Ba2PaPuO6 in P21/c by r²SCAN+U → electrons per atom (filled shells, Ba 5p) 5.9, band centre from the valence band top (filled shells, Ba 5p) -13.10 eV, electrons per atom (filled shells, Pa 6d) 1.6, band centre from the valence band top (filled shells, Pa 6d) -4.80 eV, electrons per atom (filled shells, Pa 5f) 1.5, band centre from the valence band top (filled shells, Pa 5f) -3.65 eV
Mg2Cd3ZnS6 in P3m1, In substituting for Cd (site 1 of 3), 1 in 12 by PBEsol+U (remark: doubtful: the moment doesn't fit the electron count, so bands are partly filled on this k-mesh) → net spin moment of the cell 0.618 μB, largest spin moment on one atom 0.139 μB
ordered In$_{0.5}$Al$_{0.5}$F$_{2}$ in C2/c, p-type carriers by HSE06 with spin–orbit coupling → highest power factor over relaxation time (300 K) 9.6 ×10¹⁰ W/(m K² s), highest power factor over relaxation time (600 K) 18 ×10¹⁰ W/(m K² s), highest power factor over relaxation time (900 K) 26 ×10¹⁰ W/(m K² s)
Al$_{4}$CuRh$_{3}$La$_{2}$ in P$\bar{4}$m2 by r2SCAN → states at the Fermi level per eV per atom of its element (La 5d) 0.89, states at the Fermi level per eV per atom of its element (La 4f) 0.096, states at the Fermi level per eV per atom of its element (Rh 4d) 0.53, states at the Fermi level per eV per atom of its element (Cu 3d) 0.13, states at the Fermi level per eV per atom of its element (Al 3p) 0.58
Sn$_{2}$Pd$_{4}$Ba in I4/mcm, (100) facet by r2SCAN → surface energy 0.84 J/m²
RuK$_{2}$Cl$_{6}$ in C2/m, (001) facet, terminated by KCl$_{2}$ over Cl by r²SCAN+rVV10 → moment within spheres of topmost atoms (Ru) 1.33 μB
GaTb$_{3}$O$_{6}$ in Cmc2$_{1}$ by r2SCAN → bulk modulus 154 GPa
W2Mn4GeSi in P4/mmm by PBEsol → lowest optical phonon at the zone centre (negative if imaginary) 117.7 cm⁻¹
C$_{2}$H$_{5}$K$_{2}$NO$_{5}$S$_{2}$ in P2$_{1}$/c by r²SCAN+rVV10 → energy above hull 79 meV/atom, cohesive energy 4.26 eV/atom, density 2.12 g/cm³
Cs3Cd2MnBr9 in P-3m1 by r²SCAN+U+rVV10 shifted to the HSE06 gap → computed onset above band gap 0.84 eV, onset of direct absorption at 10 per μm 4.29 eV, direct absorption at 589 nm 0.00 per μm, efficiency of an ideal solar cell 0.5 μm thick by direct absorption 4.0 %
rhombohedral Bi2Te3 in R-3m, at 6 GPa by r²SCAN+D3(BJ) → volume 30.8 Å³ per atom [observed: Bi2Te3 (R-3m) at ambient pressure: volume = 33.95 Å³/atom (diffraction)]
Mo$_{3}$Ag$_{2}$OSe$_{6}$ in P$\bar{6}$2m by r2SCAN → electrons per atom (filled shells, Ag 4d) 9.8, band centre from the Fermi level (filled shells, Ag 4d) -4.60 eV, electrons per atom (filled shells, Mo 4d) 5.0, band centre from the Fermi level (filled shells, Mo 4d) -3.48 eV, electrons per atom (filled shells, O 2p) 4.8, band centre from the Fermi level (filled shells, O 2p) -2.35 eV